DFT results

Q: What does HSE give for tetragonal Hg₂Se₄Sn (I4̄, #82)?
A: The calculated minimum direct energy gap is 1.01 eV.

Q: What does HSE give for orthorhombic Br₂InRb (Pmmn, #59)?
A: The calculated minimum direct energy gap is 3.34 eV and the calculated band gap in the presence of spin-orbit coupling is 3.23 eV.

Q: What does HSE give for rhombohedral AsCsF₆ (R3̄, #148)?
A: The calculated minimum direct energy gap is 8.40 eV and the calculated band gap in the presence of spin-orbit coupling is 8.36 eV.

Q: What does HSE give for SrRhV2O8 (P-3m1)?
A: The calculated minimum direct energy gap is 1.14 eV.

Task: estimate the HSEsol result for monoclinic BaBi₂O₄ (C2/m, #12).
Answer: calculated minimum direct energy gap 3.94 eV, volumetric mass density 7.00 g/cm^3 and energy above the convex hull of competing phases -30 meV/atom

Q: What does HSE give for monoclinic BaMoO₃ (Cm, #8)?
A: The calculated minimum direct energy gap is 1.16 eV.

Q: What does HSE give for orthorhombic AlCuF₆Fr (Imma, #74)?
A: The calculated minimum direct energy gap is 4.68 eV and the calculated band gap in the presence of spin-orbit coupling is 4.64 eV.

Task: estimate the revTPSS result for α-O₂Te (P4₁2₁2, #92).
Answer: calculated minimum direct energy gap 3.07 eV
As measured, it has a smallest direct gap of 3.79 eV (alpha-O2Te (paratellurite), powder, diffuse reflectance spectroscopy).

Task: estimate the HSE result for tetragonal ordered In₀.₂₅Al₀.₇₅As (I4̄2m, #121).
Answer: calculated minimum direct energy gap 2.18 eV, calculated band gap in the presence of spin-orbit coupling 2.03 eV, volumetric mass density 4.26 g/cm^3 and energy above the convex hull of competing phases 5 meV/atom

Q: What does HSE give for monoclinic C₁₂H₁₆N₂ (P2₁/c, #14)?
A: The calculated minimum direct energy gap is 7.00 eV and the calculated band gap in the presence of spin-orbit coupling is 6.98 eV.

Task: estimate the HSE result for triclinic Br₁₂Ge₄H₁₂N₃Rb (P1, #1).
Answer: calculated minimum direct energy gap 2.21 eV and calculated band gap in the presence of spin-orbit coupling 2.17 eV

Task: estimate the HSE result for monoclinic GeSe₄Sr₂ (P2₁/m, #11).
Answer: calculated minimum direct energy gap 2.30 eV and calculated band gap in the presence of spin-orbit coupling 2.21 eV
When GeSe4Sr2 (Ama2) is measured, the band gap is 2.0 eV (optical).

Task: estimate the HSE result for C15H19NO4S (P21).
Answer: calculated minimum direct energy gap 5.09 eV and calculated band gap in the presence of spin-orbit coupling 5.04 eV

Q: What does HSE give for tetragonal Ba₁₁O₂₄Os₄ (I4₁/a, #88)?
A: The calculated minimum direct energy gap is 1.34 eV.

Q: What does DD-r²SCANH with spin-orbit coupling give for monoclinic CuGa₃K₂Se₆ (C2/c, #15) (geometry from r2SCAN plus rVV10 nonlocal correlation)?
A: The calculated minimum direct energy gap is 2.80 eV.

Q: What does HSE give for Sr2NbVO6 (I4/m)?
A: The calculated minimum direct energy gap is 1.80 eV.